Ag2ZnSnS4 (I-42m), at 300 K / r2SCAN / phononic part of the thermal conductivity 1.3 W/(m K) / κ_lat without phonon-isotope scattering 1.3 W/(m K) / phonon thermal conductivity κph in grains of size 100 nm 1.1 W/(m K) / lattice thermal diffusivity αL 0.80 mm²/s / isochoric volumetric heat capacity 1.67 MJ/(m³ K) / heat-capacity-weighted anharmonic phonon linewidth as a percentage of frequency 4.0
Hf4Ni3P8 (P-4m2) / r2SCAN / shear modulus 81.4 GPa / Young's modulus 209 GPa / transverse contraction ratio 0.29 / crystal density 8.53 g/cm³ / hydrostatic bulk modulus 162 GPa / elastic anisotropy index Aᵁ 0.19
GePN3 (P21) / r2SCAN / elastic constant C44 65.2 GPa / elastic constant C55 71.1 GPa / elastic constant C66 130 GPa / elastic constant C15 7.6 GPa / elastic constant C25 -4.1 GPa / elastic constant C35 -4.5 GPa
MnCo4Zn2 (Cmmm) / r2SCAN / abs. cross section per particle volume (small sphere in water, 400–700 nm) 16 μm²/μm³ / abs. cross section per particle volume (small sphere in water, 700–1350 nm) 4.9 μm²/μm³
B2 ruthenium monosilicide / rSCAN / theoretical energy gap 0.00 eV [measured: RuSi (P213): band gap = 0.31 eV (activated resistivity)]
MoO(PO4) (Pnma) / r2SCAN+U / elastic constant C44 25.8 GPa / elastic constant C55 55.3 GPa / elastic constant C66 33.3 GPa
CH4N2Te (P21212), at 0.5 GPa / r2SCAN+D3(BJ) (remark: doubtful) / length of lattice vector a 4.354 Å
CaNbSbO6 (P-31c) / r2SCAN / n-type DOS effective mass 1.4 m0 / effective density of states in the conduction band at 300 K 4.2e+19 cm⁻³ / ΔE to next CB 0.00 eV / effective hole mass 7.0 m0 / DOS effective mass m*_DOS (holes) 16 m0 / effective DOS Nv (T = 300 K) 1.6e+21 cm⁻³
SrAgTeF (P4/nmm) / r2SCAN + spin-orbit coupling / number density of carriers of each sign without doping at 900 K 1.4e+15 cm⁻³
Rh2ZnIn (P4/mmm), -1% biaxial strain in the (110) plane / PET-OMat-S (machine-learned potential) / V/N 15.2 Å³/atom
CuPd2Te4 (C2/m) / r2SCAN / electric field gradient Vzz at Cu -2.04 ×10²¹ V/m² / asymmetry parameter of the electric field gradient at Cu 0.01 / unsigned quadrupole coupling constant (QCC) of Cu 10.8 MHz / Cu NQR frequency ν_NQR (highest line) 5.42 MHz
C6H5N3OSe (P21), at 6 GPa / HSE06+D3(BJ) / theoretical minimum direct band gap 2.879 eV
MgIr2B2 (I4/mmm) / r2SCAN / average QTAIM charge of Mg 1.67 e / average QTAIM charge of Ir -0.89 e / average QTAIM charge of B 0.05 e
Cs2PdI2Br4 (I4/mmm), holes / r2SCAN + spin-orbit coupling (remark: The undoped crystal's own electrons and holes change the coefficient by 10 μV/K or more up to 10¹⁹ per cm³ at 600 K and up to 10²⁰ at 900 K, and the second set's often at heavier doping and lower temperature too. Those values, of which some even have their sign reversed, hang on the gap, and on giving electrons and holes the same relaxation time. r2SCAN usually makes a gap too narrow. HSE06 gives these bands a gap of 1.02 eV) / Seebeck coefficient S at T = 600 K and doping concentration 1e+18 cm⁻³ -249 μV/K / Seebeck coefficient S at T = 600 K and doping concentration 1e+19 cm⁻³ 380 μV/K / Seebeck coefficient S at T = 600 K and doping concentration 1e+20 cm⁻³ 259 μV/K / Seebeck coefficient S at T = 600 K and doping concentration 1e+21 cm⁻³ 102 μV/K
PtAu5 (Cmmm), -2.4% biaxial strain in the (100) plane / PBEsol / lowest zone-centre optic mode frequency (negative when imaginary) 73.60 cm^-1
ZrRh3B (Pm-3m) / r2SCAN / root-mean-square displacement of Zr along one axis at 0 K 0.037 Å / root-mean-square displacement of Rh along one axis at 0 K 0.036 Å / root-mean-square displacement of B along one axis at 0 K 0.055 Å
SrCa2Ag3 (P4/mmm) / r2SCAN / unsigned quadrupole coupling constant (QCC) of Ca 0.838 MHz / Ca NQR frequency ν_NQR (highest line) 0.180 MHz
BaSiTe3 (P-1) / r2SCAN+rVV10 / conduction-band effective mass 1.00 m0
IrAsSe (Pca21), at 300 K / r2SCAN / phononic part of the thermal conductivity 23 W/(m K) / κ_lat without phonon-isotope scattering 24 W/(m K) / phonon thermal conductivity κph in grains of size 100 nm 11 W/(m K) / lattice thermal diffusivity αL 11 mm²/s / isochoric volumetric heat capacity 2.15 MJ/(m³ K) / heat-capacity-weighted anharmonic phonon linewidth as a percentage of frequency 0.20
Sc6MgNi2 (Immm) / r2SCAN / spectral width of the hyperbolic region 0.00 eV / chroma in the L*a*b* color space 2 / L* 77 / CIELAB red–green component 1 / b* value 1 / lowest principal plasma energy 1.34 eV
MgNb2C (R-3m) / PET-MAD-S 1.6 (machine-learned potential) / V/N 15.4 Å³/atom
MoPd3 (R-3m) / SevenNet-l3i5 (machine-learned potential) (remark: without LO-TO splitting) / highest phonon wavenumber at q = 0 (without LO–TO splitting) 225 cm^-1
CoCrS3 (P21/m) / r2SCAN / elastic constant C11 158 GPa / elastic constant C12 49.1 GPa / elastic constant C13 43.5 GPa / elastic constant C22 199 GPa / elastic constant C23 46.5 GPa / elastic constant C33 119 GPa
ZnBeTe2 (Cm) / r2SCAN and r2SCAN+rVV10 / static dielectric constant 9.1
TiV4Si3 (I4/mcm) / r2SCAN / d ln μ/d ln V of the magnetic moment μ 11.9 / hydrostatic bulk modulus 138 GPa
CaIn2As2O7 (R32) / r2SCAN (remark: has imaginary modes) / high-frequency dielectric constant 3.26 / index of refraction (n) 1.81 / birefringence 0.108 / sub-gap reflectivity R 0.082 / electronic polarisability 21.6 Å³ per formula unit / ωLO,max 887 cm^-1
Sc2RuAu (P42/mmc) / PET-OMAD-S (machine-learned potential) / heat of formation -0.72 eV atom⁻¹
Y5ScPt3Pd3 (Imm2) / r2SCAN / mean density of states in a window of roughly ±0.4 eV centred on EF 0.567 states/eV per atom
Co7Ni3 (Amm2) / r2SCAN / average QTAIM charge of Co 0.07 e / average QTAIM charge of Ni -0.17 e
Cs2GeF4 (P21/m) / r2SCAN / electric field gradient Vzz at Ge -19.9 ×10²¹ V/m² / asymmetry parameter of the electric field gradient at Ge 0.08 / unsigned quadrupole coupling constant (QCC) of Ge 94.1 MHz / Ge NQR frequency ν_NQR (highest line) 15.7 MHz
HfZn5 (Cmmm) / r2SCAN / plasma frequency 5.87 eV / square root of the mean-square Fermi velocity 7.98 ×10⁵ m/s / ρ0λ product 11.9 ×10⁻¹⁶ Ω m² / lowest Drude plasma frequency 5.52 eV / highest plasma frequency ωp in any direction 6.40 eV / ρλ product along the best axis 10.2 ×10⁻¹⁶ Ω m²
LaAsO4 (lanthanum orthoarsenate) (I41/a) / r2SCAN / heat of formation -2.60 eV atom⁻¹ [measured: LaAsO4 (P21/c): formation enthalpy = -1556.9 kJ/mol (298 K)]